Calculated properties

| formula | space group | case | experiment | functional | DMFT spectral gap in the paramagnetic state [eV] | DMFT mass enhancement | γ per formula unit (DMFT) [mJ/(mol K²)] | maximum single-axis long-lived local moment of the paramagnetic phase from DMFT [μ_B] | largest single-axis instantaneous local moment from dynamical mean-field theory [μ_B] |
|---|---|---|---|---|---|---|---|---|---|
| Fe2LaGe2 | No. 139 | double counting: fixed, bands: pbesol, kelvin: 600 | Fe2LaGe2 (I4/mmm): band gap = 0 eV (a metal, no gap), Sommerfeld coefficient = 36 mJ/(mol K²) (from the heat capacity) | PBEsol+DMFT at 600 K with a fixed double counting, paramagnetic | 0.0 | 1.54 | 12.4 | 0.48 | 1.83 |
| zinc blende VN | No. 216 | double counting: fixed, bands: pbesol, kelvin: 600 | VN (B1, Fm-3m): Sommerfeld coefficient = 8.6 mJ/(mol K²) (low-temperature specific heat); VN (NaCl type, Fm-3m): band gap = 0 eV (a metal, no gap) | PBEsol+DMFT at 600 K with a fixed double counting, paramagnetic | 0.0 | 1.75 | 9.8 | 0.60 | 1.82 |